* InBr (indium(I) bromide) (#63): HSEsol computed band gap 1.2 eV; vs experiment: band gap = 2.13 eV (an indirect exciton gap, at 2 K, by wavelength-modulated absorption, on a single crystal)